First-principles data

- Mg5AgAu3 (space group P63/mcm): DFT (r2SCAN) average volume per atom 18.2 Å³ per atom
- magnesium boron nitride (Mg3BN3) (space group P4/mmm), -2% biaxial strain in the (001) plane: DFT (LDA) average volume per atom 10.0 Å³ per atom; vs expt.: unstrained Mg3BN3 (P63/mmc): volume 12.46 Å³/atom (diffraction)
- Au4Zn5 (space group C2/m): DFT (r2SCAN) average volume per atom 15.5 Å³ per atom
- Co1 Cu1 F6 Rh1 (space group P312): AM05+U average volume per atom 12.1 Å³ per atom
- Cr1 Nb1 Ru1 Ta1 (space group F-43m): DFT (r2SCAN) average volume per atom 15.2 Å³ per atom
- Ac1 As2 K1 Li2 (space group C2/m): PET-MAD-S 1.6 (machine-learned potential) average volume per atom 25.7 Å³ per atom
- Nb1 Se4 W1 (space group Cm): DFT (LDA) average volume per atom 20.2 Å³ per atom
- CrTa2O6 (space group P21/c): r2SCAN+U average volume per atom 11.6 Å³ per atom; vs expt.: volume 11.64 Å³/atom (diffraction)
- C11H15NO2 (space group P21): r2SCAN+rVV10 average volume per atom 8.2 Å³ per atom
- CdNiAlO4 (space group C2/c): DFT (r2SCAN) average volume per atom 10.7 Å³ per atom
- Fe5B2 (space group Cmmm): r2SCAN+rVV10 average volume per atom 9.6 Å³ per atom
- Au1 Ge1 Y2 (space group Amm2): DFT (r2SCAN) average volume per atom 23.8 Å³ per atom
- Pd2Si (space group P-62m): MS-B86bl average volume per atom 14.0 Å³ per atom; vs expt.: volume 13.94 Å³/atom (diffraction)
- B1 Ge2 Ir2 Sr2 (space group C2/m): DFT (r2SCAN) average volume per atom 21.0 Å³ per atom
- Bi1 Nb6 (space group Cmcm), no spin: DFT (r2SCAN) average volume per atom 20.2 Å³ per atom
- C2 Si1 Ti1 (space group R3m), +2% biaxial strain in the (0001) plane: r2SCAN+D3(BJ) average volume per atom 11.9 Å³ per atom